First-principles data

At the DFT (r2SCAN) level, rhombohedral Sb (space group R-3m) shows a V/N of 31.6 Å3/atom. Experimentally, Sb (R-3m) has a volume of 30.14 Å³/atom (diffraction).
At the DFT (r2SCAN) level, Cs4AuF (space group Cmcm) shows a N(EF) including spin-orbit coupling of 0.48 per eV per atom.
At the DFT (r2SCAN) level, Ba2Rh3 (space group Fdd2) shows a shortest Rh–Rh bond length of 2.55 angstrom and a Ba–Rh nearest-neighbor distance of 3.05 angstrom.
According to r2SCAN+rVV10 shifted to the HSE06 gap, RbAg2PSe4 (space group I222) has a refractive index along the a axis at 589 nm of 2.78, a refractive index along the b axis at 589 nm of 2.80 and a nc(589 nm) of 2.59.
At the DFT (r2SCAN) level, Ag3O (space group P-31m) shows a density of states at the Fermi energy of 0.14 per eV per atom.
At the DFT (r2SCAN) level, CaYPd2 (space group P4/mmm) shows an imaginary part of the interband dielectric function at 3 eV of 5.4 and an imaginary part of the interband dielectric function at 5 eV of 7.4.
According to DFT (r2SCAN), Zn8Se7S (space group F-43m) has an E_above_hull of 5 meV/atom, a cohesive energy (E_coh) of 2.89 eV atom⁻¹ and a volumetric mass density of 5.15 g/cm³.
According to DFT (r2SCAN), CmPd3 (space group Pm-3m) has an imaginary part of the interband dielectric function at 3 eV of 21 and an imaginary part of the interband dielectric function at 5 eV of 13.
At the r2SCAN shifted to the HSE06 gap level, KBaPdF6 (space group Cm) shows a direct absorption edge (α = 1 μm⁻¹) of 3.42 eV, a theoretical optical absorption onset relative to Eg of 0.52 eV, a direct absorption edge (α = 10 μm⁻¹) of 3.45 eV, a linear absorption coefficient (direct transitions, 589 nm) of 0.00 per μm and a theoretical maximum power conversion efficiency of a 0.5 μm thick solar cell from direct absorption of 1.6 %.
According to DFT (r2SCAN), Zn3In5 (space group Cmmm) has a plasma energy of 9.43 eV, a root-mean-square Fermi velocity of 14.2 ×10⁵ m/s, a λ × ρ0 of 8.26 ×10⁻¹⁶ Ω m², an ωp,min of 9.06 eV, a plasma frequency along the direction where it is highest of 9.70 eV and a ρλ product along the best axis of 7.84 ×10⁻¹⁶ Ω m².
At the r2SCAN+rVV10 with HSE06 band edges level, AlInAs2 (100) [P-4m2] [zincblende (110)] with a CdGeAs2 (110) [I-42d] overlayer (remark: not checked against measurements) shows a band offset VBM(CdGeAs2) − VBM(AlInAs2) of 0.25 eV and a band offset CBM(CdGeAs2) − CBM(AlInAs2) of -0.70 eV.
At the r2SCAN+rVV10 level, an Ir3Si (101) [I4/mcm]/LiTa3O8 (010) [C2/c] junction shows a minimum interfacial distance of 1.75 angstrom and an interfacial dipole of -0.13 eV.
According to GW (G0W0 from r2SCAN), YScO3 (space group R-3) has a theoretical Eg of 6.97 eV. In the lab, YScO3 (phase not stated) shows a band gap of 5.8 eV (film, co-sputtered on Ge).
According to PET-MAD-S 1.6 (machine-learned potential), Na2AgAuF8 (space group Fmmm) has a K0 of 41 GPa.
According to r2SCAN+rVV10, C18H12Br5Fe2N6S6 (space group R3) has a H–Br nearest-neighbor distance of 2.69 angstrom.
According to r2SCAN with spin–orbit coupling, hole transport in Ba2SrCa3Te6 (space group C2/m) has a thermopower S with 1e+18 carriers/cm³ at 300 K of 443 uV/K, a thermopower S with 1e+19 carriers/cm³ at 300 K of 256 uV/K, a thermopower S with 1e+20 carriers/cm³ at 300 K of 104 uV/K and a thermopower S with 1e+21 carriers/cm³ at 300 K of 27 uV/K.
According to r2SCAN+U, K4Cr2O7 (space group C2) has a NV (300 K) of 2.1e+20 per cm³, a ΔE to next VB (same spin) of 0.04 eV and an energy offset to the valence-band maximum of the other spin channel of 2.23 eV.
At the r2SCAN+rVV10 level, the random-alloy phase of PbxGe1−xTe (x = 0.114) (space group Fm-3m) (remark: The cell didn't keep the structure that is given, since the atoms of one kind of site moved 0.17 Å together, so its values are those of a distorted form) shows a mean Pb–Te bond distance in the given structure of 3.18 angstrom and a mean Ge–Te bond distance in the given structure of 3.05 angstrom.
At the r2SCAN+U+rVV10 level, TlAgMnCl6 (space group P312) shows a mh (∥ ab) of 1.7 m_e and a hole effective mass along the c axis of 1.3 m_e.
According to hybrid DFT (HSE06), Br_O in a-Ta2O5 (remark: this method failed its lab check; a learned potential made the glass) has a standard deviation of the (+1/0) charge transition level above the VBM across sites of 0.28 eV, a standard deviation of the (0/-1) charge transition level above the VBM across sites of 0.09 eV and a standard deviation of the (+1/-1) charge transition level above the VBM across sites of 0.17 eV.
According to r2SCAN+rVV10, SrCaPtAl (space group R3m) has a Sr-site Vzz of -1.72 ×10²¹ V/m², a Sr-site field-gradient asymmetry parameter of 0.00, an unsigned quadrupole coupling constant (QCC) of Sr of 12.7 MHz, a highest nuclear quadrupole resonance frequency of strontium of 2.11 MHz, a Ca-site Vzz of 0.44 ×10²¹ V/m² and a Ca-site field-gradient asymmetry parameter of 0.00.
According to dielectric-dependent hybrid r2SCAN, InP (space group F-43m) has a theoretical spin-orbit-corrected bandgap Eg of 1.56 eV. Experimentally, it has a band gap of 1.42 eV (Varshni fit to 0 K).
At the DFT-LDA level, TiIrRhGa (space group F-43m) shows a formation energy from the elements of -0.81 eV atom⁻¹.
At the DFT (r2SCAN) level, W2C (space group Pbcn) shows a mean coefficient of linear thermal expansion at 1000 K of 6.2 ppm/°C and a mean coefficient of linear thermal expansion at 1300 K of 6.3 ppm/°C.
According to DFT (r2SCAN), Pt5AuZn6 (space group Cmmm) has a Pt–Zn nearest-neighbor distance of 2.65 angstrom and an Au–Zn nearest-neighbor distance of 2.72 angstrom.
According to DFT (r2SCAN), ZrPdCu2 (space group Pmmn) has an unsigned quadrupole coupling constant (QCC) of Pd of 189 MHz, a highest nuclear quadrupole resonance frequency of palladium of 53.8 MHz, a Cu-site Vzz of 1.57 ×10²¹ V/m², a Cu-site field-gradient asymmetry parameter of 0.11, an unsigned quadrupole coupling constant (QCC) of Cu of 8.35 MHz and a highest nuclear quadrupole resonance frequency of copper of 4.18 MHz.
At the DFT (r2SCAN) level, NaLiRaSnSe4 (space group I-4) (under uniaxial strain of +1.2% in the [001] direction) shows a lowest optical phonon frequency at Γ (imaginary shown as negative) of 56.06 cm⁻¹, a mean clamped-ion dielectric constant of 4.944, a zero-frequency electronic refractive index (directional average) of 2.224 and a signed birefringence (nε − nω) of -0.006.
According to DFT (r2SCAN), Sn2CGe (space group R3m) has a density of states within about 0.2 eV of the Fermi energy of 0.087 states/eV per atom.
According to DFT (r2SCAN), anatase HfO2 (space group I41/amd) has a volumetric mass density of 8.32 g/cm³ and a cohesive energy (E_coh) of 7.78 eV atom⁻¹. As measured, HfO2 (phase not stated) has a density of 10.108 g/cm³ (X-ray diffraction) and a cohesive energy of 7.815 eV per atom (heats of formation).
According to DFT (r2SCAN), Co2Se3 (space group R-3c) has an average Bader volume of Co of 10.4 Å^3 and an average Bader volume of Se of 20.6 Å^3.
According to DFT (r2SCAN), NbNiRuZn (space group I-4m2) has a Nb 4d projected DOS at the Fermi level (states/eV per Nb atom) of 0.52, a Ni 3d projected DOS at the Fermi level (states/eV per Ni atom) of 0.32, a Ru 4d projected DOS at the Fermi level (states/eV per Ru atom) of 0.33 and a Zn 3d projected DOS at the Fermi level (states/eV per Zn atom) of 0.012.
At the DFT (r2SCAN) level, TaV2Mo2 (space group R-3m) shows a formation energy from the elements of -0.12 eV atom⁻¹.